Calculated properties

Task: estimate the DFT-PBE result for SnGeSe$_{2}$ (R-3m).
Answer: volume 25.1 Å³ per atom

Q: What does DFT-PBE give for face-centered cubic Ag ((001)-plane biaxial strain: -1.5%)?
A: The calculated band gap is 0.00 eV.
In experiments on unstrained Ag (Fm-3m), the band gap is 0 eV (a metal, no gap).

Task: estimate the PBE+SOC result for TaAl (P-3m1).
Answer: density of states within about 0.2 eV of the Fermi level 0.605 states/eV per atom and mean Fermi velocity 4.038 10⁵ m/s

Task: estimate the DFT-PBEsol result for SiGe5N8 (I-4) (+1.5% biaxial strain in the (001) plane) (remark: doubtful).
Answer: hole mass (harmonic mean over directions) 1.441 m_e and energy relative to the unstrained cell 3.628 meV/atom

Task: estimate the DFT-r2SCAN result for KEuTa$_{2}$O$_{6}$ (Fm-3m).
Answer: density 8.38 g/cm³, cohesive energy 6.65 eV/atom and states at Fermi level 0.20 per eV per atom

Task: estimate the at 2090 nm, r2SCAN carried to HSE06's gap by Miller's rule result for LiLaSiS4 (Ama2) (wavelength: 2090).
Answer: largest phase-matched effective d at 2090 nm 6.01 pm/V, phase-matched d²/n³ at 2090 nm 3.32 pm²/V², powder's d at 2090 nm 5.96 pm/V and largest d for like polarisations at 2090 nm 9.45 pm/V

Q: What does linear response in PBEsol give for Li$_{2}$CuAl (R-3m)?
A: The electron-phonon coupling λ is 0.34.

Q: What does r2SCAN+U give for NaMgFeF$_{6}$ (Imma)?
A: The calculated band gap is 3.95 eV.

Task: estimate the r2SCAN+D3 result for Br (Pm-3n).
Answer: net magnetic moment 0.29 μB per atom

Task: estimate the DFT-r2SCAN result for Ba$_{3}$CaTa$_{2}$O$_{9}$ (P-3m1).
Answer: shear modulus 83 GPa and Young's modulus 206 GPa

Task: estimate the HSE06@PBE result for BNO$_{4}$ (I-4).
Answer: calculated smallest direct gap 9.221 eV

Task: estimate the DFT-PBEsol result for CsCl-type CaPd (Pm-3m).
Answer: formation energy -0.62 eV per atom

Task: estimate the DFT-PBEsol result for Ti3Al (P63/mmc).
Answer: lowest optical phonon at the zone centre (negative if imaginary) 142.1 cm⁻¹

Task: estimate the PBE+D3(BJ) result for an ultrathin sheet of ZrSSe (180°-twisted bilayer, S-on-Zr stacking).
Answer: calculated smallest direct gap 1.150 eV

Q: What does DFT-PBEsol give for D022 TaAl$_{3}$ (I4/mmm)?
A: The resistivity times mean free path, ρλ (in the basal plane) is 56.74 10⁻¹⁶ Ω m² and the resistivity times mean free path, ρλ (along c) is 40.70 10⁻¹⁶ Ω m².

Q: What does PET-OMAD-S+D3(BJ) (machine-learned potential) give for a sheet of InGaSSe (R3m) (3 layers)?
A: The cleavage energy is 0.47 J/m².

Task: estimate the DFT-r2SCAN result for Sr2Co2NiSi5 (P4mm) (remark: the magnetic order is undecided).
Answer: net magnetic moment 0.00 μB per atom

Task: estimate the r2SCAN+rVV10 result for Cs3S5 (P1).
Answer: density 3.49 g/cm³ and cohesive energy 3.16 eV/atom

Task: estimate the r2SCAN+rVV10 result for Th$_{2}$GeTe$_{2}$ (R-3m).
Answer: net magnetic moment 0.00 μB per atom

Task: estimate the DFT-r2SCAN result for LaPdBi (P6$_{3}$mc).
Answer: formation energy -1.05 eV per atom

Task: estimate the rSCAN result for Ga2SbN (P-4m2).
Answer: density of states within about 0.4 eV of the Fermi level 0.397 states/eV per atom

Q: What does DFT-r2SCAN give for face-centered cubic Ti?
A: The volume is 17.4 Å³ per atom.
Experimentally, Ti (P63/mmc) has a volume of 17.64 Å³/atom (diffraction).

Q: What does DFT-PBEsol give for ScRh2Al (Fm-3m)?
A: The density is 7.92 g/cm³ and the states at Fermi level is 0.12 per eV per atom.

Q: What does DFT-r2SCAN give for SrPd$_{2}$GaGe (I4mm)?
A: The density is 7.33 g/cm³, the cohesive energy is 4.09 eV/atom and the states at Fermi level is 0.47 per eV per atom.